Calculated properties

Q: What does r2SCAN+D4 give for (C₄H₄N₂)(C₂N₂S)₂ [#2] (element: N)?
A: The principal EFG component Vzz at N is -9.27 10²¹ V/m², the EFG asymmetry parameter η at N is 0.48, the magnitude of e²qQ/h for ¹⁴N is 4.584 MHz and the ν_+(¹⁴N) is 3.986 MHz.

Q: What does revTPSS give for ZrMoSi4 [P2]?
A: The computed VBM–CBM gap is 0.00 eV.

Task: estimate the r2SCAN+rVV10 result for NiAuO₂ [#194].
Answer: average volume per atom 11.2 Å³ per atom

Task: estimate the PBEsol, harmonic result for MgNiTi2O6 [R3].
Answer: upper edge of the PBEsol phonon spectrum 737 1/cm, largest imaginary phonon frequency from PBEsol (shown as negative, 0 if none) 0 1/cm and lowest zone-centre optic phonon wavenumber calculated with PBEsol (negative when imaginary) 212 1/cm

Q: What does r2SCAN meta-GGA give for NaAg3Bi2O6 [P6322]?
A: The density ρ is 7.16 g/cm³ and the cohesive energy per atom is 3.48 eV/atom.

Task: estimate the r2SCAN+U result for MnFeF₆ [#5].
Answer: formation enthalpy -2.70 eV/atom

Experiment gives Pb3(PO4)2 (C2/c) a density of 7.45 g/cm³.
Task: estimate the r2SCAN+rVV10 result for monoclinic Pb3(PO4)2 [C2/c].
Answer: density ρ 7.56 g/cm³, formation energy with respect to competing phases -21 meV/atom and cohesive energy per atom 5.13 eV/atom

Task: estimate the PET-MAD-S 1.6 (machine-learned potential) result for TiTaNb₂ [#225].
Answer: formation enthalpy 0.02 eV/atom

Q: What does DFT (PBEsol) give for Sc2AlN3 [P-3m1] (+3% biaxial strain in the (10-10) plane)?
A: The c lattice constant is 7.710 Å, the density ρ is 4.110 g/cm³, the mean NN distance is 2.131 Å, the minimum first-shell distance around Sc is 2.203 Å, the longest Sc bond length in the first coordination shell is 2.257 Å and the perpendicular strain ε⊥ along the (101̄0) normal is -1.468 %.

Q: What does r2SCAN+rVV10 give for Rb₂S₃ (dirubidium trisulfide) [#36]?
A: The mean refractive index change per unit pressure is 50.26 10⁻³ per GPa, the max. stress optical coefficient (SOC) is 28.4 per TPa, the largest longitudinal-mode acousto-optic figure of merit is 72.15 10⁻¹⁵ s³/kg and the max. Brillouin FOM (n⁷p²/ρv) is 1280.9 10⁻⁹ m² s/kg.

Task: estimate the PBE+D3(BJ) result for a sheet of ScBiSe2Te (two layers, parallel, Te over Sc).
Answer: interlayer binding energy of the bilayer 0.378 J m⁻²

Task: estimate the HSE06 hybrid DFT result for Ga₂AlP₃ [#119] (at the lattice parameters of In₂AlP₃).
Answer: computed Eg^dir 1.853 eV

As measured, PbS (Fm-3m) has a Poisson's ratio of 0.267 (treated as isotropic solid), a longitudinal speed of sound of 3450 m/s (300 K, ultrasonic pulse-echo), a transverse speed of sound of 1900 m/s (300 K, ultrasonic pulse-echo) and a Debye temperature of 220 K (calorimetric, average over 20-260 K).
Task: estimate the PET-OMAD-S (machine-learned potential) result for galena (lead monosulfide) [#225] (geometry optimized from Pmmn).
Answer: Poisson's ratio νH in the Hill approximation 0.295, longitudinal wave speed cL in a polycrystal 3.351 km s⁻¹, isotropic aggregate VS 1.808 km s⁻¹ and Debye temperature from elastic wave velocities 203.5 K

Task: estimate the PBEsol+U+V (U and V by linear response) result for GaCrV2O6 [R3] (element: V).
Answer: largest magnetic moment on any atom calculated with PBEsol+U+V 2.44 Bohr magnetons

Q: What does r2SCAN+rVV10 give for ThVB₄ [#65]?
A: The formation enthalpy is -0.73 eV/atom.

Experiment gives Sr2FeMoO6 (double perovskite, P4/mmm) a density of 5714 kg/m³, or 5.714 g/cm³.
Task: estimate the r2SCAN+U result for Sr₂FeMoO₆ (strontium iron molybdenum oxide) [#12].
Answer: density ρ 5.61 g/cm³

Task: estimate the PBE+D3 result for Na3As-type trilithium phosphide (biaxially strained by +1.5% in the (112̄0) plane, cell otherwise fixed).
Answer: mh* (harmonic average over directions) 0.626 m0, strain energy per atom 2.213 meV/atom and average in-plane stress (tensile positive) 1.611 GPa

Task: estimate the DFT (PBEsol) result for HfZrV2Re2 [Imm2] (1 + 1 superlattice).
Answer: average volume per atom 16.4 Å³ per atom

Task: estimate the r2SCAN meta-GGA result for TiCoBe₄ [#65] (spin polarization neglected).
Answer: density ρ 4.06 g/cm³, cohesive energy per atom 4.30 eV/atom and density of states at the Fermi level 0.63 per eV per atom

Q: What does r2SCAN meta-GGA give for Sr₆Si₂NH [#148]?
A: The density ρ is 3.66 g/cm³, the formation energy with respect to competing phases is 10 meV/atom and the cohesive energy per atom is 3.31 eV/atom.

Q: What does AM05 give for MgTi₁₁Si₈ [#83]?
A: The computed VBM–CBM gap is 0.00 eV.

Q: What does r2SCAN+rVV10 give for HfZr2Se4S2 [P3m1]?
A: The density ρ is 5.57 g/cm³, the formation energy with respect to competing phases is 10 meV/atom and the cohesive energy per atom is 5.60 eV/atom.

Measurements on LaErO3 (Pnma) find a volume of 15.00 Å³/atom (diffraction).
Q: What does r2SCAN meta-GGA give for perovskite LaErO₃?
A: The average volume per atom is 14.9 Å³ per atom.

Task: estimate the r2SCAN meta-GGA result for δ-titanium(II) hydride [#225] (P = 6 GPa).
Answer: average DOS within approximately ±0.2 eV of the Fermi level 0.534 states/eV per atom and ⟨vF⟩ 2.018 10⁵ m/s

Q: What does DD-r2SCANH with spin-orbit coupling give for Li₂SrSiO₄ (lithium strontium orthosilicate) [#152]?
A: The computed VBM–CBM gap is 8.43 eV.

Q: What does r2SCAN meta-GGA give for ScNiPH [P-6m2]?
A: The magnetic moment is 0.00 Bohr magnetons per atom.

Q: What does r2SCAN+rVV10 give for AgInGeSe₄ [#82]?
A: The density ρ is 5.59 g/cm³, the formation energy with respect to competing phases is -16 meV/atom and the cohesive energy per atom is 3.39 eV/atom.

Task: estimate the DFT (PBEsol) result for Ba₂GaSi₃ [#187].
Answer: magnetic moment 0.00 Bohr magnetons per atom

Q: What does full matrix elements in PBEsol, on HSE06's bands give for cubic perovskite CsMgH₃ (carriers: holes)?
A: The μh from full matrix elements is 150 cm2/V·s.

Task: estimate the r2SCAN meta-GGA result for ScCrN₂ [#166].
Answer: average volume per atom 10.0 Å³ per atom

Q: What does r2SCAN meta-GGA give for Cs₂InSbI₆ [#12]?
A: The average volume per atom is 48.0 Å³ per atom.

Measurements on CdCl2 (R-3m) find a band gap of 6.4 eV (single crystal, near-normal-incidence reflectance).
Task: estimate the DFT-LDA result for CdCl₂ (cadmium dichloride) [#58].
Answer: computed Eg^dir 2.808 eV